Task: estimate the GGA-PBEsol result for wurtzite cadmium sulfide (CdS) (P6₃mc, no. 186).
Answer: lowest optical phonon at the zone centre (negative if imaginary) 44.09 cm⁻¹, mean linear thermal expansion coefficient at 300 K 3.573 10⁻⁶/K, mean Grüneisen parameter at 300 K 0.425, heat capacity at constant pressure at 300 K 46.34 J/(mol K) and entropy at 298.15 K 72.84 J/(mol K)
When it is measured, the linear thermal expansion coefficient is 4.2 10⁻⁶/K (300 to 343 K), the Grüneisen parameter is 0.61 (298 K), the heat capacity is 47.6 J/(mol K) (300 K) and the standard entropy is 17 cal/(mol K) (298.16 K).

Task: estimate the PET-OMAD-S (machine-learned potential) result for NiAs-type PtSn (P63/mmc) (at 4 GPa).
Answer: lowest optical phonon at the zone centre (negative if imaginary) 86.71 cm⁻¹, mean linear thermal expansion coefficient at 300 K 9.286 10⁻⁶/K, thermal expansion coefficient across the c axis at 300 K 11.37 10⁻⁶/K, thermal expansion coefficient along the c axis at 300 K 5.124 10⁻⁶/K, mean Grüneisen parameter at 300 K 2.103 and heat capacity at constant pressure at 300 K 49.06 J/(mol K)
Experimentally, PtSn (P63/mmc) at ambient pressure has a heat capacity of 50.2 J/(mol K) (298.15 K).

Task: estimate the PET-OMAD-S (machine-learned potential) result for cubic RuNbSi (F-43m, no. 216).
Answer: lowest optical phonon at the zone centre (negative if imaginary) 190.6 cm⁻¹, mean linear thermal expansion coefficient at 300 K 9.001 10⁻⁶/K, mean Grüneisen parameter at 300 K 2.204, heat capacity at constant pressure at 300 K 70.74 J/(mol K) and entropy at 298.15 K 92.97 J/(mol K)

Q: What does PET-OMAD-S (machine-learned potential) give for trigonal InGaP₂ (P3m1, no. 156)?
A: The lowest optical phonon at the zone centre (negative if imaginary) is 56.70 cm⁻¹, the mean linear thermal expansion coefficient at 300 K is 4.391 10⁻⁶/K, the thermal expansion coefficient across the c axis at 300 K is 5.663 10⁻⁶/K, the thermal expansion coefficient along the c axis at 300 K is 1.847 10⁻⁶/K, the mean Grüneisen parameter at 300 K is 0.564 and the heat capacity at constant pressure at 300 K is 89.64 J/(mol K).

Task: estimate the PET-OMAD-S (machine-learned potential) result for chalcopyrite zinc tin arsenide (ZnSnAs2) (I-42d, no. 122).
Answer: lowest optical phonon at the zone centre (negative if imaginary) 58.15 cm⁻¹, mean linear thermal expansion coefficient at 300 K 6.270 10⁻⁶/K, mean Grüneisen parameter at 300 K 0.698, heat capacity at constant pressure at 300 K 94.92 J/(mol K) and entropy at 298.15 K 148.64 J/(mol K)
In experiments on it, the heat capacity is 96.4 J/(mol K) and the standard entropy is 163.7 J/(mol K).

Task: estimate the GGA-PBEsol result for dyscrasite (Ag₃Sb) (Pmm2, no. 25).
Answer: lowest optical phonon at the zone centre (negative if imaginary) 58.69 cm⁻¹, mean linear thermal expansion coefficient at 300 K 23.00 10⁻⁶/K, mean Grüneisen parameter at 300 K 3.027, heat capacity at constant pressure at 300 K 105.04 J/(mol K) and entropy at 298.15 K 194.80 J/(mol K)
As measured, it has a standard entropy of 195.9 J/(mol K) (298.15 K, solid-state galvanic cell). As measured, Ag3Sb (phase not stated) has a heat capacity of 101.7 J/(mol K) (298 K).

Q: What does PET-OMAD-S (machine-learned potential) give for Li2ZnGe (F-43m)?
A: The lowest optical phonon at the zone centre (negative if imaginary) is 164.8 cm⁻¹, the mean linear thermal expansion coefficient at 300 K is 27.03 10⁻⁶/K, the mean Grüneisen parameter at 300 K is 1.575, the heat capacity at constant pressure at 300 K is 92.64 J/(mol K) and the entropy at 298.15 K is 114.40 J/(mol K).

Task: estimate the GGA-PBEsol result for hexagonal Nb₂BAs (P6₃/mmc, no. 194).
Answer: lowest optical phonon at the zone centre (negative if imaginary) 127.2 cm⁻¹, mean linear thermal expansion coefficient at 300 K 5.536 10⁻⁶/K, mean Grüneisen parameter at 300 K 1.440, heat capacity at constant pressure at 300 K 83.16 J/(mol K) and entropy at 298.15 K 87.84 J/(mol K)

Task: estimate the GGA-PBEsol result for tetragonal Ta₂HfC₃ (I4/mmm, no. 139).
Answer: lowest optical phonon at the zone centre (negative if imaginary) 138.7 cm⁻¹, mean linear thermal expansion coefficient at 300 K 5.693 10⁻⁶/K, mean Grüneisen parameter at 300 K 1.968, heat capacity at constant pressure at 300 K 113.04 J/(mol K) and entropy at 298.15 K 125.94 J/(mol K)

Q: What does GGA-PBEsol give for delafossite CuAlO2 (R-3m) (at 4 GPa)?
A: The lowest optical phonon at the zone centre (negative if imaginary) is 152.1 cm⁻¹, the mean linear thermal expansion coefficient at 300 K is 5.929 10⁻⁶/K, the thermal expansion coefficient across the c axis at 300 K is 8.392 10⁻⁶/K, the thermal expansion coefficient along the c axis at 300 K is 1.002 10⁻⁶/K, the mean Grüneisen parameter at 300 K is 1.133 and the heat capacity at constant pressure at 300 K is 70.12 J/(mol K).
Experimentally, CuAlO2 (delafossite, R-3m) at ambient pressure has a linear thermal expansion coefficient of 11.2 10⁻⁶/K (along a, 298 to 1273 K), a linear thermal expansion coefficient of 11 10⁻⁶/K (along a) and a linear thermal expansion coefficient of 4.1 10⁻⁶/K (along c, 298 to 1273 K).

Task: estimate the GGA-PBEsol result for orthorhombic Mo₃Nb (Cmmm, no. 65).
Answer: lowest optical phonon at the zone centre (negative if imaginary) 108.9 cm⁻¹, mean linear thermal expansion coefficient at 300 K 5.117 10⁻⁶/K, mean Grüneisen parameter at 300 K 1.590, heat capacity at constant pressure at 300 K 94.64 J/(mol K) and entropy at 298.15 K 114.16 J/(mol K)

Task: estimate the PET-OMAD-S (machine-learned potential) result for YPtSb (F-43m).
Answer: lowest optical phonon at the zone centre (negative if imaginary) 131.1 cm⁻¹, mean linear thermal expansion coefficient at 300 K 9.216 10⁻⁶/K, mean Grüneisen parameter at 300 K 1.703, heat capacity at constant pressure at 300 K 73.17 J/(mol K) and entropy at 298.15 K 116.52 J/(mol K)